Nitrogen has no positive first electron affinity: its atomic anion is unbound.

The measured first electron affinity of oxygen is 1.46 eV.